| compound | symmetry | experiment | theory | remark | result |
|---|---|---|---|---|---|
| orthorhombic CrAgF₇ | Pnma | - | r2SCAN | - | dE_g/dP -16.6 meV/GPa; calculated volumetric deformation potential of the energy gap 0.38 eV; calculated V(∂Eg^dir/∂V) 0.62 eV; slope of ln(magnetic moment) vs. ln(volume) -0.38; bulk modulus B 22.7 GPa |
| monoclinic WNaF₆ | C2/m | - | r2SCAN+U | - | dE_g/dP 67.5 meV/GPa; calculated volumetric deformation potential of the energy gap -0.39 eV; calculated V(∂Eg^dir/∂V) -0.18 eV; slope of ln(magnetic moment) vs. ln(volume) -0.01; bulk modulus B 5.7 GPa |
| ZrSnSe2S2 | Pmn21 | - | r2SCAN+rVV10 | - | dE_g/dP -130 meV/GPa; calculated volumetric deformation potential of the energy gap 3.28 eV; calculated V(∂Eg^dir/∂V) 3.49 eV; bulk modulus B 25.2 GPa |
| orthorhombic K₂PbCuN₆O₁₂ | Fmmm | - | r2SCAN | - | dE_g/dP -38.9 meV/GPa; calculated volumetric deformation potential of the energy gap 1.33 eV; calculated V(∂Eg^dir/∂V) 1.10 eV; slope of ln(magnetic moment) vs. ln(volume) 0.02; bulk modulus B 34.3 GPa |
| orthorhombic Ti₅CaO₁₁ | Pnma | - | r2SCAN | - | dE_g/dP 0.2 meV/GPa; calculated volumetric deformation potential of the energy gap -0.04 eV; calculated V(∂Eg^dir/∂V) -2.22 eV; bulk modulus B 178 GPa |
| AgTaP2O6(P2O7) | P212121 | - | r2SCAN | - | dE_g/dP 7.3 meV/GPa; calculated volumetric deformation potential of the energy gap -0.24 eV; bulk modulus B 33.1 GPa |
| tetragonal Ba₃GeO₅ | P4/ncc | - | r2SCAN | - | dE_g/dP 21.1 meV/GPa; calculated volumetric deformation potential of the energy gap -1.28 eV; calculated V(∂Eg^dir/∂V) -1.28 eV; bulk modulus B 60.9 GPa |
| monoclinic SbS₂ | C2/m | - | r2SCAN+rVV10 | - | dE_g/dP -118 meV/GPa; calculated volumetric deformation potential of the energy gap 3.82 eV; calculated V(∂Eg^dir/∂V) 3.80 eV; bulk modulus B 32.3 GPa |
| triclinic K₂MgMo₂O₈·2H₂O | P-1 | - | r2SCAN | - | dE_g/dP 21.4 meV/GPa; calculated volumetric deformation potential of the energy gap -0.77 eV; calculated V(∂Eg^dir/∂V) -0.75 eV; bulk modulus B 36.1 GPa |
| rhombohedral SnZnO₃ | R-3c | - | r2SCAN | - | dE_g/dP 49.1 meV/GPa; calculated volumetric deformation potential of the energy gap -9.11 eV; calculated V(∂Eg^dir/∂V) -9.11 eV; bulk modulus B 185 GPa |
| β-V₂Cu₃O₈ | - | V2Cu3O8 (phase not stated): bulk modulus = 52 GPa | r2SCAN | - | dE_g/dP -3.9 meV/GPa; calculated volumetric deformation potential of the energy gap 0.22 eV; calculated V(∂Eg^dir/∂V) 0.48 eV; slope of ln(magnetic moment) vs. ln(volume) 0.10; bulk modulus B 57.8 GPa |
| Ag5AuF6 | C2/m | - | r2SCAN | - | dE_g/dP -17.5 meV/GPa; calculated volumetric deformation potential of the energy gap 0.88 eV; calculated V(∂Eg^dir/∂V) 2.22 eV; bulk modulus B 50.4 GPa |
| orthorhombic GaCoSr₂O₅ | Cmc2₁ | - | r2SCAN+U | - | dE_g/dP -3.0 meV/GPa; calculated volumetric deformation potential of the energy gap 0.31 eV; calculated V(∂Eg^dir/∂V) 0.44 eV; slope of ln(magnetic moment) vs. ln(volume) 0.02; bulk modulus B 105 GPa |
| tetragonal ordered BaTe₀.₂₅Se₀.₇₅ | I4/mmm | - | r2SCAN+rVV10 | - | dE_g/dP -48.9 meV/GPa; calculated volumetric deformation potential of the energy gap 1.86 eV; calculated V(∂Eg^dir/∂V) 1.86 eV; bulk modulus B 38.0 GPa |
| rhombohedral V₂TiGaO₆ | R3 | - | r2SCAN+U | - | dE_g/dP -1.4 meV/GPa; calculated volumetric deformation potential of the energy gap 0.28 eV; calculated V(∂Eg^dir/∂V) 0.20 eV; slope of ln(magnetic moment) vs. ln(volume) 0.23; bulk modulus B 208 GPa |
| orthorhombic GdSI | Pmmn | - | r2SCAN+rVV10 | - | dE_g/dP -211 meV/GPa; calculated volumetric deformation potential of the energy gap 3.07 eV; calculated V(∂Eg^dir/∂V) 2.56 eV; slope of ln(magnetic moment) vs. ln(volume) 0.00; bulk modulus B 14.5 GPa |
| rhombohedral IrF₃ | R-3c | - | r2SCAN | - | dE_g/dP 40.9 meV/GPa; calculated volumetric deformation potential of the energy gap -2.74 eV; calculated V(∂Eg^dir/∂V) -3.44 eV; bulk modulus B 67.1 GPa |
| La2MoO6 | I-42m | - | r2SCAN | - | dE_g/dP -10.8 meV/GPa; calculated volumetric deformation potential of the energy gap 1.15 eV; calculated V(∂Eg^dir/∂V) 1.13 eV; bulk modulus B 107 GPa |
| hexagonal SnYO₂N | P6₃cm | - | r2SCAN | - | dE_g/dP 35.9 meV/GPa; calculated volumetric deformation potential of the energy gap -6.15 eV; calculated V(∂Eg^dir/∂V) -6.88 eV; bulk modulus B 171 GPa |
| orthorhombic RbGeB₃O₇ | Pna2₁ | - | r2SCAN | - | dE_g/dP 97.6 meV/GPa; calculated volumetric deformation potential of the energy gap -3.01 eV; calculated V(∂Eg^dir/∂V) -3.01 eV; bulk modulus B 30.8 GPa |
| orthorhombic CuS₂O₄P₂F₁₂ | Fdd2 | - | r2SCAN | - | dE_g/dP -17.6 meV/GPa; calculated volumetric deformation potential of the energy gap 0.25 eV; calculated V(∂Eg^dir/∂V) 0.30 eV; slope of ln(magnetic moment) vs. ln(volume) 0.00; bulk modulus B 14.2 GPa |
| MoOF | C2/m | - | r2SCAN+U+rVV10 | - | dE_g/dP -8.4 meV/GPa; calculated volumetric deformation potential of the energy gap 0.33 eV; calculated V(∂Eg^dir/∂V) 0.77 eV; slope of ln(magnetic moment) vs. ln(volume) 0.15; bulk modulus B 38.8 GPa |
| MgAlTiS4 | Imma | - | r2SCAN | - | dE_g/dP -25.2 meV/GPa; calculated volumetric deformation potential of the energy gap 2.11 eV; calculated V(∂Eg^dir/∂V) 1.25 eV; slope of ln(magnetic moment) vs. ln(volume) 0.39; bulk modulus B 83.6 GPa |
| hexagonal CuEr₃SiS₇ | P6₃ | - | r2SCAN | 4f levels left out | dE_g/dP -49.5 meV/GPa; calculated volumetric deformation potential of the energy gap 3.58 eV; calculated V(∂Eg^dir/∂V) 3.04 eV; bulk modulus B 72.3 GPa |
| tetragonal GeS | P4₂/mnm | GeS (alpha-SnS type, Pnma): bulk modulus = 40.7 GPa | r2SCAN | - | dE_g/dP -136 meV/GPa; calculated volumetric deformation potential of the energy gap 4.00 eV; calculated V(∂Eg^dir/∂V) 4.00 eV; bulk modulus B 29.5 GPa |
| monoclinic KWO₈P₂ | P2₁/c | - | r2SCAN+U | - | dE_g/dP 61.5 meV/GPa; calculated volumetric deformation potential of the energy gap -2.31 eV; calculated V(∂Eg^dir/∂V) -1.78 eV; slope of ln(magnetic moment) vs. ln(volume) 0.03; bulk modulus B 37.5 GPa |
| Mn2In2O7 | Fd-3m | bulk modulus = 240 GPa (powder, high-pressure X-ray diffraction) | r2SCAN+U | - | dE_g/dP 12.5 meV/GPa; calculated volumetric deformation potential of the energy gap -2.75 eV; calculated V(∂Eg^dir/∂V) -5.17 eV; slope of ln(magnetic moment) vs. ln(volume) 0.62; bulk modulus B 219 GPa |
| ScP3O9 | Cc | - | r2SCAN | - | dE_g/dP 74.1 meV/GPa; calculated volumetric deformation potential of the energy gap -3.38 eV; calculated V(∂Eg^dir/∂V) -3.99 eV; bulk modulus B 45.5 GPa |
| triclinic C₉H₁₆N₂O₃ | P-1 | - | r2SCAN+rVV10 | - | dE_g/dP -51.0 meV/GPa; calculated volumetric deformation potential of the energy gap 0.72 eV; calculated V(∂Eg^dir/∂V) 0.76 eV; bulk modulus B 14.1 GPa |
| monoclinic SnAgTeO₆ | C2/c | - | r2SCAN | - | dE_g/dP -11.4 meV/GPa; calculated volumetric deformation potential of the energy gap 0.94 eV; calculated V(∂Eg^dir/∂V) 0.61 eV; slope of ln(magnetic moment) vs. ln(volume) -0.03; bulk modulus B 82.4 GPa |
| tetragonal W₃CuY₄Ba₈O₂₄ | I4/mmm | - | r2SCAN | - | dE_g/dP -64.7 meV/GPa; calculated volumetric deformation potential of the energy gap 8.72 eV; bulk modulus B 135 GPa |
| rhombohedral CoLaO₃ | R-3c | bulk modulus = 150 GPa (high-pressure synchrotron X-ray powder diffraction) | r2SCAN+U | - | dE_g/dP -12.8 meV/GPa; calculated volumetric deformation potential of the energy gap 2.40 eV; bulk modulus B 187 GPa |